Formula  Symmetry  System  Theory  Result  experiment
Ba6Sb2AsN  P21/c  -  r2SCAN+rVV10  distance to the convex hull 82 meV/atom; cohesive energy 3.83 eV per atom; crystallographic density Dx 5.02 g/cc; formation energy with SOC -1.150 eV per atom  -
Au5CuSn6(11-20)  P-31m  slab thickness = 11.2 Å  r²SCAN  surface formation energy 0.66 J/m²  -
N2SSe2Y4  C2/m  electrons in the conduction band  HSE06 + spin-orbit coupling  thermopower S with 1e+18 carriers/cm³ at 900 K -673 uV/K; thermopower S with 1e+19 carriers/cm³ at 900 K -475 uV/K; thermopower S with 1e+20 carriers/cm³ at 900 K -276 uV/K; thermopower S with 1e+21 carriers/cm³ at 900 K -80 uV/K  -
CdAlSbS  R3m  -  HSE06 + spin-orbit coupling  carrier concentration n = p in the undoped material at 600 K 3.6e+15 per cm³; carrier concentration n = p in the undoped material at 900 K 1.1e+17 per cm³  -
rhombohedral Al4C3  -  biaxially strained by -1.5% in the (11-20) plane  PBEsol on HSE06 bands + spin-orbit coupling  electron mobility (directional average, 300 K) 192.8 cm² V⁻¹ s⁻¹; electron mobility at 300 K averaged over directions in the strained plane 75.99 cm² V⁻¹ s⁻¹; electron mobility μe normal to the strain plane at 300 K 426.4 cm² V⁻¹ s⁻¹; direction-averaged hole drift mobility at 300 K 54.94 cm² V⁻¹ s⁻¹; μp (∥ strained plane, avg., 300 K) 67.13 cm² V⁻¹ s⁻¹; μp normal to the strained plane at 300 K 30.55 cm² V⁻¹ s⁻¹  -
CaP2Zn2  P-3m1  biaxially strained by -3% in the (0001) plane  GGA-PBEsol  minimum optical phonon frequency ω_min at the Γ point (imaginary modes negative) 91.29 cm^-1; average lattice thermal conductivity at 300 K 7.678 W/(m K); κL (⊥ c, 300 K) 8.834 W/(m K); Tr(κL)/3 at 300 K with zero isotopic mass variance 7.923 W/(m K)  unstrained CaP2Zn2 (P-3m1): thermal conductivity 3.3 W/(m K) (295 K, experimental lattice thermal conductivity)
Au6InPd5  Cmmm  -  r²SCAN  imaginary dielectric function ε2 (interband only) at 0.5 eV 68; imaginary dielectric function ε2 (interband only) at 0.75 eV 33; imaginary dielectric function ε2 (interband only) at 1 eV 28; imaginary dielectric function ε2 (interband only) at 1.25 eV 25; imaginary dielectric function ε2 (interband only) at 1.5 eV 19; imaginary dielectric function ε2 (interband only) at 2 eV 14  -
BaO6  C2/c  -  r²SCAN  distance to the convex hull 99 meV/atom; cohesive energy 3.54 eV per atom; crystallographic density Dx 3.10 g/cc  -
CuF6Ir  C2/c  -  r²SCAN  magnetization 0.24 T  -
LaPdGe3  I4mm  -  r²SCAN  imaginary dielectric function ε2 (interband only) at 3 eV 18; imaginary dielectric function ε2 (interband only) at 5 eV 6.6  -
triclinic Ag2Mo2O7  -  neutral O monovacancy, under O-rich conditions, 2i site with fractional coordinates 0.37, 0.99, 0.22  r²SCAN  defect formation energy without geometry optimisation 5.26 eV; Δμ_tot 0.0 Bohr magnetons  -
B2NiO6Pt  R-3  600 K  r2SCAN+U  lattice heat conductivity 14 W/(m K); isotopically pure κph 14 W/(m K); lattice contribution to the thermal conductivity with 100 nm grains 8.7 W/(m K); lattice thermal diffusivity 3.6 mm²/s; volumetric heat capacity at constant volume 3.82 MJ/(m³ K); anharmonic linewidth/frequency (heat-capacity-weighted, %) 1.8  -